Simulation summary

## amorphous SiO2/largely crystalline HfO2 with an oxide layer of 50% Mg and 50% W
r2SCAN with HSE06's opening results
remark: a learned potential made the glass
calculated energy gap of the slab: 3.778 eV

## B2 barium monosulfide
r2SCAN+rVV10 results
cell volume per atom: 27.7 Å³/atom
measured: BaS (Fm-3m): volume 32.58 Å³/atom (diffraction)

## NbTeBr3 (P2/c)
DFT-HSE06 results
calculated band gap E_g: 1.54 eV

## Li4SnS4 (Pnma), electrons
HSE06 with spin–orbit coupling results
thermopower at 900 K for a doping level of 1e+18 cm⁻³: -710 μV/K
thermopower at 900 K for a doping level of 1e+19 cm⁻³: -512 μV/K
thermopower at 900 K for a doping level of 1e+20 cm⁻³: -314 μV/K
thermopower at 900 K for a doping level of 1e+21 cm⁻³: -113 μV/K

## triclinic BaV2O2F8 (P-1, #2), evaluated at temperature T = 300 K
r2SCAN+rVV10 results
intragranular κ_lat along the a axis (grain size 100 nm): 1.3 W/(m K)
intragranular κ_lat along the b axis (grain size 100 nm): 1.6 W/(m K)
lattice thermal conductivity κ_L of an individual 100 nm crystallite along the c axis: 1.3 W/(m K)

## cubic KMgBO3(201) surface (P213, #198)
DFT-r2SCAN results
specific surface energy: 0.84 J m⁻²

## double perovskite Ba2CaTeO6
GW (G0W0@r2SCAN) results
calculated minimum direct band gap: 5.99 eV
VBM quasiparticle weight Z: 0.78
renormalisation factor Z at the conduction-band minimum: 0.83
bandgap calculated with spin–orbit coupling (SOC): 5.99 eV
calculated smallest direct gap including spin–orbit coupling (SOC): 5.99 eV

## tetragonal FeRh4 (I4/m, #87)
DFT-r2SCAN results
remark: not the ground state
formation energy: -0.06 eV atom⁻¹